Simulation summary

DFT-r2SCAN gives Y3GaN (Pm-3m) (remark: metallic, and in good metals electrons carry most of the heat) an electronic thermal conductivity by Wiedemann Franz at 300 K of 27 W/(m K), a bulk over shear modulus of 1.33, a longitudinal sound speed of 5.89 km/s, a transverse sound speed of 3.61 km/s, a mean sound speed of 3.99 km/s, a Debye temperature of 428 K and a minimum lattice thermal conductivity of 0.95 W/(m K). DFT-PBEsol predicts that ordered SrSe₀.₅Te₀.₅ (P4/mmm, #123) has a static dielectric constant of 13. PET-MAD-S 1.6 (machine-learned potential) gives HfZr2Ru3 (P-3m1) a shear modulus (Hill average) of 64.30 GPa, a Young's modulus (Hill average) of 165.6 GPa, an elastic constant C11 of 210.7 GPa, an elastic constant C12 of 79.08 GPa, an elastic constant C13 of 99.11 GPa and an elastic constant C33 of 193.4 GPa. r2SCAN+U predicts that the (011̄2) ordered Hf₀.₅Ti₀.₅F₃ surface (R3̄m, #166) (F termination above HfTiF₄, from the bulk band edges) has a surface ionization energy of 4.2 eV. r2SCAN with HSE06 band edges predicts that Al on Ti's site in TiGeO4 (Cmmm) (remark: further charges may be stable) has an emission width at 300 K (electron capture at charge 0) of 0.65 eV. r2SCAN with HSE06 band edges predicts that Si(B) in Ba₂Mg(BO₃)₂ (R3̄m, #166) has a zero phonon line (hole capture at charge 0) of 3.33 eV, a relaxation energy (hole capture at charge 0) of 1.73 eV, a mean phonon energy (hole capture at charge 0) of 77 meV, a lower bound on the Huang Rhys factor (hole capture at charge 0) of 22.4 and an emission peak if radiative (hole capture at charge 0) of 1.59 eV. As measured, BiSbTeSe2 (alloy, R-3m) has a bulk modulus of 46.5 GPa (high-pressure X-ray diffraction). r2SCAN+rVV10 gives BiSbTeSe2 (R3m) a bulk modulus of 34 GPa. DFT-HSE06 gives AgMnP₂O₇ (P2₁/c, #14) a theoretical least direct gap of 2.81 eV. r2SCAN+U predicts that Ca₃MnFe₂O₈ (P2₁, #4) has a shear modulus of 71.1 GPa, a Young's modulus of 185 GPa, a Poisson ratio of 0.30, a density of 4.22 g/cm³, a hydrostatic bulk modulus of 154 GPa and a universal anisotropy index of 0.08. DFT-r2SCAN predicts that Ni₁₅PdZn₄ (P4/mmm, #123) has a nearest neighbours (Ni–Ni) of 2.49 Å, a nearest neighbours (Ni–Zn) of 2.49 Å and a nearest neighbours (Ni–Pd) of 2.51 Å. DFT-HSE06 gives RbBaPaS₄ (I4mm, #107) a theoretical band gap of 2.1 eV. rVV10 gives Fe₃S₄ (R3̄m, #166) (remark: doubtful) a mean distance to the nearest neighbour of 2.275 Å and a mean distance from the Fe site to its first shell of neighbours of 2.291 Å. DFT-r2SCAN predicts that K2NiF4-type Ca₂GeO₄ has a mean Bader basin volume (Ca) of 11.6 Å³, a mean Bader basin volume (Ge) of 5.7 Å³ and a mean Bader basin volume (O) of 13.1 Å³. DFT-r2SCAN predicts that YHfAu₄ (P4/mmm, #123) has a shear modulus of 51.3 GPa, a Young's modulus of 137 GPa, a Poisson ratio of 0.34, a density of 15 g/cm³, a hydrostatic bulk modulus of 138 GPa and a universal anisotropy index of 1.2. r2SCAN shifted to the HSE06 gap + SOC gives K2BiHCl6 (P1) an onset of direct absorption at 1 per μm of 3.92 eV, a theoretical onset above band gap of 0.03 eV, an onset of direct absorption at 10 per μm of 3.97 eV, a direct absorption at 589 nm of 0.00 per μm and an efficiency of an ideal solar cell 0.5 μm thick by direct absorption of 0.1 %. DFT-r2SCAN predicts that BaBi₂O₆ (Fddd, #70) has a highest polar longitudinal frequency of 578 cm-1. DFT (LDA) gives the (010) V₂TiMoO₈ surface (Immm, #71) (9.8 Å thick) (remark: doubtful: it includes the strain energy of another functional's geometry) a surface energy of 1.1 J/m2. DFT-r2SCAN gives Sr4Zn3In (I4/mmm) a mean Bader charge (Sr) of 1.25 e, a mean Bader charge (Zn) of -1.16 e and a mean Bader charge (In) of -1.52 e. DFT-r2SCAN predicts that Ti3Rh (Pm-3n) has a nearest neighbours (Ti–Ti) of 2.50 Å and a nearest neighbours (Ti–Rh) of 2.80 Å. DFT-r2SCAN gives ordered V₂Ga₀.₅Al₀.₅ (P4/mmm, #123) a states at the Fermi level per eV per atom of its element (V 3d) of 1.42, a states at the Fermi level per eV per atom of its element (Ga 4s) of 0.028, a states at the Fermi level per eV per atom of its element (Ga 4p) of 0.16 and a states at the Fermi level per eV per atom of its element (Al 3p) of 0.13. DFT-HSE06 predicts that Ba₅OS₄ (I4, #79) has an electronic permittivity of 4.22, a refractive index of 2.05, a birefringence of 0.003, a reflectance below the gap of 0.119 and an electronic polarisability of 37.6 Å³ per formula unit. DFT-r2SCAN predicts that amorphous Ga₀.₇₅Zn₀.₂₅O₁.₃₈ (remark: a learned potential made the glass) has a static dielectric constant of 11.534. DFT-r2SCAN gives a pair of Ca_Mg and Mg_Ca antisite defects in CaMgSi (Pnma, #62) (charge: 0) an energy to exchange two nearby atoms of 1.31 eV. r2SCAN+U gives NaNi(SO₄)F (C2/c, #15) a field gradient Vzz (Na) of 1.62 ×10²¹ V/m², a field gradient's asymmetry (Na) of 0.97, a quadrupole coupling size (Na) of 4.08 MHz, a highest NQR line (Na) of 2.34 MHz, a field gradient Vzz (Ni) of -6.39 ×10²¹ V/m² and a field gradient's asymmetry (Ni) of 0.26. DFT-HSE06 gives Na₂BaNiH₈ (P3̄m1, #164) a theoretical band gap of 1.7 eV. rMS-RPBEl predicts that Sc₄Zr₂In₂ON (I4/mmm, #139) has a formation energy of -1.2 eV/atom. r2SCAN+rVV10 predicts that CsRbAl₂I₈ (R3̄, #148) has a formation energy of -1.1 eV/atom. r2SCAN+U+rVV10 predicts that TiOSCl₆ (P1̄, #2) has a volume of 24 Å³/atom. r2SCAN+U gives CaCuGe2O6 (C2/c) a quadrupole coupling size (Cu) of 86.4 MHz, a highest NQR line (Cu) of 43.2 MHz, a field gradient Vzz (Ge) of -6.56 ×10²¹ V/m², a field gradient's asymmetry (Ge) of 0.15, a quadrupole coupling size (Ge) of 31.1 MHz and a highest NQR line (Ge) of 5.17 MHz. r2SCAN, with independent particles predicts that FeCo₄Al (P3m1, #156) has a film's extinction coefficient k at 365 nm of 3.02 and a film's refractive index n at 365 nm of 2.18. DFT-r2SCAN predicts that CaIn15Sn4 (P4/mmm) has an interband ε2 (0.5 eV) of 225, an interband ε2 (0.75 eV) of 118, an interband ε2 (1 eV) of 72, an interband ε2 (1.25 eV) of 48, an interband ε2 (1.5 eV) of 39 and an interband ε2 (2 eV) of 20. r2SCAN+U predicts that In₂VF₄ (Pbam, #55) has a log moment slope with log volume of 0.06 and a hydrostatic bulk modulus of 14.4 GPa.